Calculated properties

LiNbO3 (Pnma) by r2SCAN meta-GGA -> volume 11 Å³ per atom [lab value: LiNbO3 (R3c): volume 10.63 Å³/atom (293 K, diffraction)]
cubic Cs₂LiScAt₆ (No. 225) by r2SCAN+rVV10 -> volume 43 Å³ per atom
ε-InSe by r2SCAN+rVV10 -> volume 29 Å³ per atom
La<sub>6</sub>Sb<sub>3</sub>Se<sub>2</sub>S (C2/m), -1.5% axial strain in the [010] direction by HSE06 hybrid DFT -> volume 31 Å³ per atom
Pb3ZnSTe2Se (Pm), -1.2% uniaxial strain along [001] by HSE06 hybrid DFT -> volume 31 Å³ per atom
AuSiAs (R3m) by PBEsol+D3 -> volume 22 Å³ per atom
IrKS<sub>2</sub> (R3m), +3% axial strain in the [0001] direction by DFT (PBEsol) -> volume 20 Å³ per atom
Cd<sub>3</sub>PbS<sub>4</sub> (Cm), +3% biaxial strain parallel to (100) by DFT (PBEsol) -> volume 26 Å³ per atom
Ge<sub>4</sub>Si<sub>5</sub>O<sub>18</sub> (C2/c) by r2SCAN meta-GGA -> volume 13 Å³ per atom
Nb2NiZn (P4/mmm) by r2SCAN meta-GGA -> volume 15 Å³ per atom
BaLiAs (P-6m2) by r2SCAN meta-GGA -> volume 27 Å³ per atom
ordered Hf<sub>0.75</sub>Ti<sub>0.25</sub>O<sub>2</sub> (P-1) by r2SCAN meta-GGA -> volume 11 Å³ per atom
RuW<sub>6</sub>Ta (P4/mmm) by SevenNet-0 (machine-learned potential) -> volume 16 Å³ per atom
O (P4<sub>2</sub>/mnm), at p = 3 GPa by r2SCAN+D3(BJ) (remark: doubtful: two programs disagree under rVV10) -> volume 14 Å³ per atom
Fe<sub>2</sub>LaSrO<sub>6</sub> (Fm-3m) by DFT (PBEsol) -> volume 11 Å³ per atom
NaLi2NpBr6 (R3) by r2SCAN+U -> volume 29 Å³ per atom